Calculations on the (001) TlNi$_{2}$S$_{2}$ surface (I4/mmm) (without spin polarization) with PBE yield a workfunction of 3.14 eV.
With r²SCAN, we obtain for rubidium trichlorostannate (R3m) an E$_{f}$ of -1.57 eV atom⁻¹.
With r2SCAN+U, we obtain for Mn$_{2}$CrF$_{6}$ (P4$_{2}$/mnm) a ρ$_{calc}$ of 3.84 g cm⁻³.
With PBE, we obtain for Fe$_{3}$Rh (Pm$\bar{3}$n) a total magnetic moment per atom of 2.22 μB per atom. Measurements on Fe0.75Rh0.25 (alloy) find a saturation moment per atom of 2.39 μB (0 K).
Calculations on LaOBr (R-3m) with vdW-DF3-opt2 yield an E$_{f}$ of -3.04 eV atom⁻¹.
With r2SCAN+rVV10, we obtain for Cs$_{3}$Cu$_{8}$Se$_{6}$ (C2/m) a total magnetic moment per atom of 0.00 μB per atom.
With r²SCAN, we obtain for AlB2-type vanadium diboride (P6/mmm) (15 GPa) an electrical resistivity at 300 K of 6.5 uOhm cm. In the lab, VB2 (P6/mmm) at ambient pressure shows a resistivity of 13 μΩ cm.
Calculations on K$_{2}$CaGeCl$_{6}$ (Fm$\bar{3}$m) (start: r²SCAN) with GW (G0W0@r2SCAN) yield a calculated energy gap of 6.09 eV.
Calculations on Ca$_{2}$PtAg (Fm$\bar{3}$m) with r²SCAN yield a ⟨ε$_{2}$^inter⟩ (λ = 800–2500 nm) of 17.5, an average C$_{abs}$/V of a small sphere in water (λ = 700–1350 nm) of 6.6 μm² per μm³ and an average C$_{abs}$/V of a small sphere in water (λ = 400–700 nm) of 31.0 μm² per μm³.
Calculations on KCrIr3P4 (P2) with r²SCAN yield a total magnetic moment per atom of 0.00 μB per atom.
Calculations on Ba2MoO5 (P4mm) with optB86b-vdW yield an E$_{f}$ of -2.70 eV atom⁻¹.
Calculations on FrFeF$_{6}$ (R$\bar{3}$) with r2SCAN+U yield an E$_{f}$ of -2.25 eV atom⁻¹.
Calculations on honeycomb Li$_{3}$Co$_{2}$SbO$_{6}$ with r2SCAN+U yield a ρ$_{calc}$ of 5.14 g cm⁻³ and an energy above the convex hull of competing phases of -22 meV/atom.
Calculations on hexagonal delafossite ScCuO$_{2}$ with AM05 yield an atomic volume of 12.6 A^3/atom. Experiment gives ScCuO2 (P63/mmc) a volume of 12.77 Å³/atom (50 K, diffraction).
Calculations on PdAsP (Cc) with LDA yield a VRH shear modulus G of 55.16 GPa, a VRH Young's modulus of 142.1 GPa, a maximum phonon frequency at Γ (simulation cell) of 412.1 1/cm, a PdAs$_{2}$–PdP$_{2}$ mixing energy (C2/c endmembers as reference) of 20.77 meV/atom, a ν$_{VRH}$ of 0.288 and a longitudinal sound speed in the polycrystalline material of 5.244 km/s.
With PBE+D3(BJ), we obtain for a nanosheet of ScSbSeTe$_{2}$ (R3m) (2L) a cleavage energy E$_{cl}$ of 0.75 J/m^2.
Calculations on CsRbSnF$_{4}$ (Pnma) with r2SCAN+rVV10 yield a total magnetic moment per atom of 0.00 μB per atom.
Calculations on MgCr2Te4 (Fd-3m) with r²SCAN yield a ρ$_{calc}$ of 5.40 g cm⁻³, an energy above the convex hull of competing phases of 11 meV/atom and an atomization energy per atom of 3.16 eV atom⁻¹.
Calculations on NaZnN3Te (Aem2) with r²SCAN yield a total magnetic moment per atom of 0.00 μB per atom.
Calculations on Na2LiAgTe2 (Pmc21) with r2SCAN+rVV10, at 0 K, by one route yield a P$_{s}$ of 23.1 μC cm⁻².
Calculations on Sr$_{6}$NiCdSn (Immm) with r²SCAN yield a largest local moment of 0.27 μ_B, a magnetic polarization J of 0.00 T, an absolute DOS spin polarization at E$_{F}$ of 1 % and a FM stabilisation energy against the most favourable competing order of -5 meV per magnetic atom.
Calculations on thallium hexafluoroaluminate (I4/mmm) with HSE06 yield an electronic part of the relative permittivity (ε$_{el}$) of 2.84, a minimum optical phonon frequency at q = 0 of -100 1/cm and a max. Gamma-point phonon frequency (incl. LO/TO splitting) of 632 1/cm.
Calculations on strontium diiodide (Pnma) with r²SCAN yield an electronic part of the relative permittivity (ε$_{el}$) of 3.59.
With r²SCAN, we obtain for LiPbOBr (Pnma) a total magnetic moment per atom of 0.00 μB per atom.
Calculations on TiMnH4 (P4/mmm) with r²SCAN yield an atomic volume of 6.9 A^3/atom.
Calculations on ScZrTcZn (F$\bar{4}$3m) with r²SCAN yield an E$_{f}$ of -0.35 eV atom⁻¹.
With r²SCAN, we obtain for Co$_{3}$Al$_{4}$ (R$\bar{3}$m) an atomic volume of 12.7 A^3/atom.
Calculations on K2 O6 Ru1 Sb1 (R-3) with r²SCAN yield an E$_{f}$ of -1.56 eV atom⁻¹.
With r²SCAN, we obtain for Ca$_{2}$Mg$_{7}$Hg$_{2}$ (Ibam) an atomic volume of 24.7 A^3/atom.
Calculations on dolomite CaMgC2O6 (R-3) with RPBE yield a calculated E$_{g}$ (direct) of 5.329 eV.
With r2SCAN+rVV10, we obtain for BaPt (Cmcm) a ρ$_{calc}$ of 9.56 g cm⁻³, an energy above the convex hull of competing phases of 44 meV/atom, an atomization energy per atom of 4.98 eV atom⁻¹ and an electronic DOS g(E$_{F}$) of 0.09 per eV per atom.
Calculations on NaBa$_{2}$Cu$_{3}$As$_{3}$ (P$\bar{6}$2m) with r²SCAN yield an E$_{f}$ of -0.72 eV atom⁻¹.